Calculated properties

Calculations on Cd₂MgS₃ (space group P3m1, No. 156) with PET-OMAD-S (machine-learned potential) yield a direction-averaged lattice contribution to the thermal conductivity at 300 K of 9.277 W/m·K, a phonon thermal conductivity perpendicular to the c-axis at 300 K of 10.60 W/m·K, a lattice contribution to the c-axis thermal conductivity at 300 K of 6.631 W/m·K and an isotopically pure lattice thermal conductivity κ_pure at 300 K, averaged over x, y and z of 9.557 W/m·K.
With DFT (PBEsol), we obtain for TiZrHfO₆ (space group P3m1, No. 156) (remark: doubtful) a conduction-band effective mass of 2.53 m₀.
With HSE06+D3, we obtain for LaSrPTe (space group R3m, No. 160) a computed smallest direct gap of 1.79 eV, a mass density of 5.24 g/cc and a formation energy with respect to competing phases of 90 meV atom⁻¹.
Calculations on CoGdB₄ (space group Pbam, No. 55) with r2SCAN meta-GGA yield an average QTAIM atomic volume of Gd of 13.8 Å³, an average QTAIM atomic volume of Co of 10.1 Å³ and an average QTAIM atomic volume of B of 8.5 Å³.
With r2SCAN+rVV10, we obtain for CdBiO₂Cl (space group P2₁/m, No. 11) an E_form of -1.44 eV atom⁻¹.
With DFT (PBEsol), we obtain for Ir₃Co₃Ti₂ (space group R3̄m, No. 166) (superlattice, 2/2 stacking) a DOS within ~0.4 eV of E_F of 1.085 states/eV per atom, a spin polarization around the Fermi energy of -20.34 % and a largest atomic spin magnetic moment of 0.631 μ_B.
With HSE06 with spin–orbit coupling, we obtain for electrons in PbC12N4H10Cl2 (space group P-1) a maximum power factor per unit relaxation time (PF/τ) at 300 K of 6.9 ×10¹⁰ W/(m K² s), a maximum power factor per unit relaxation time (PF/τ) at 600 K of 8.1 ×10¹⁰ W/(m K² s) and a maximum power factor per unit relaxation time (PF/τ) at 900 K of 7.2 ×10¹⁰ W/(m K² s).
With rVV10, we obtain for ordered CaI₀.₅Cl₁.₅ (space group Cm, No. 8) a G_VRH of 8.63 GPa, a VRH Young's modulus of 22.07 GPa, a highest phonon frequency at q = 0 for the cell used in the calculation of 269.2 cm^-1, an energy of mixing ΔE_mix (reference states: CaI₂ and CaCl₂, both in space group R3̄m) of 16.61 meV atom⁻¹ and a Hill-averaged Poisson ratio of 0.279.
With r2SCAN meta-GGA, we obtain for C14 FeBe2 (space group P63/mmc) an elastic tensor component C11 of 365 GPa, an elastic tensor component C12 of 48.2 GPa, an elastic tensor component C13 of 43.5 GPa, an elastic tensor component C33 of 384 GPa and an elastic tensor component C44 of 150 GPa.
Calculations on Bi₂Si₂O₇ (space group C2/m, No. 12) (12 GPa) with r2SCAN+D3(BJ)-ATM (remark: without LO-TO splitting) yield a highest phonon wavenumber at q = 0 (without LO–TO splitting) of 1013 cm^-1.
With r2SCAN with HSE06's shift, we obtain for amorphous Ga71Al21Zn8 oxide (remark: a learned potential made the glass) a RI at 633 nm of 1.850.
Calculations on Li incorporated on the Zn sublattice (Li_Zn) in Zn₄P₆ON₁₂ (space group I4̄3m, No. 217) with r2SCAN with HSE06 band edges yield an unpaired electron number in the q = 0 state of 1 and an unpaired electron number in the q = -1 state of 0.00.
As measured, Ba2In2O5 (Ima2) has an optical gap of 2.94 eV (at an unstated temperature, by diffuse reflectance spectroscopy, on a polycrystal). Calculations on Ba2In2O5 (space group Pbca) with HSE06 hybrid DFT yield a computed band gap of 3.38 eV.
With r2SCAN meta-GGA, we obtain for Ta3MnB7 (space group Cmcm) an elastic tensor component C44 of 217 GPa, an elastic tensor component C55 of 238 GPa and an elastic tensor component C66 of 222 GPa.
With r2SCAN+rVV10, we obtain for Sc3MoN4 (space group P2/c) a net magnetic moment μ of 0.00 μB per atom.
With r2SCAN+rVV10, we obtain for AlYBaS₄ (space group P2₁/m, No. 11) (remark: has imaginary modes) a lowest phonon frequency ω_min (imaginary shown as negative) of -76 cm^-1, a highest phonon frequency ω_max of 529 cm^-1 and a highest long-wavelength LO phonon frequency ω_LO of 529 cm^-1.
Calculations on AuTi₂Mg (space group P2₁/m, No. 11) with r2SCAN meta-GGA yield a volume of 17.5 A^3/atom.
Calculations on P-6m2 WN(10-12) on P42/nmc Zn3P2(001) with r2SCAN+rVV10 yield a minimum atom–atom distance between film and substrate of 2.36 Å and a potential step due to the interface dipole of -0.225 eV.
With r2SCAN+rVV10 shifted to the HSE06 gap, we obtain for CsBaTaS4 (space group P21/m) a direct-transition absorption onset at α = 1 × 10⁴ cm⁻¹ of 3.82 eV, a computed absorption threshold measured from the band-gap energy of 0.20 eV, a direct-transition absorption onset at α = 10 × 10⁴ cm⁻¹ of 3.99 eV, a direct absorption coefficient at 589 nm of 0.00 per μm and a photovoltaic efficiency limit of a 0.5 μm film from direct optical transitions of 0.3 %.
With r2SCAN+rVV10, we obtain for InRbTe (space group Cmcm, No. 63) a mean net atomic charge of Rb from Bader analysis of 0.76 e, a mean net atomic charge of In from Bader analysis of 0.30 e and a mean net atomic charge of Te from Bader analysis of -1.06 e.
Calculations on CuV2O6 (space group P-1) with Boltzmann equation in r2SCAN+U yield a coherence fraction κ_C/κ_L at 300 K (r2SCAN+U, BTE) of 8.00 % and an average phonon linewidth-to-frequency ratio at 300 K from the Boltzmann transport equation with r2SCAN+U of 2.80 %.
Calculations on Fe₃Ta₂Ti (space group P4/mmm, No. 123) with r2SCAN meta-GGA yield a modulus of the Ti atomic spin moment with SO coupling of 0.67 μ_B, a modulus of the Ta atomic spin moment with SO coupling of 0.33 μ_B and a net μ_spin (SOC) of 2.14 μB per formula unit.
Calculations on manganese(II) hexafluorotitanate (space group Fm3̄m, No. 225) (-2% strain applied along the [111] axis) with MACE-MPA-0 (machine-learned potential) yield a frequency of the lowest Γ-point optical mode (negative values denote imaginary frequencies) of -26.29 cm^-1.
Calculations on InCr2VO6 (space group R3) (at 600 K) with r2SCAN+U yield a 50% quantile of the κ_L-weighted phonon frequency distribution of 73 cm^-1 and a 90% quantile of the κ_L-weighted phonon frequency distribution of 217 cm^-1.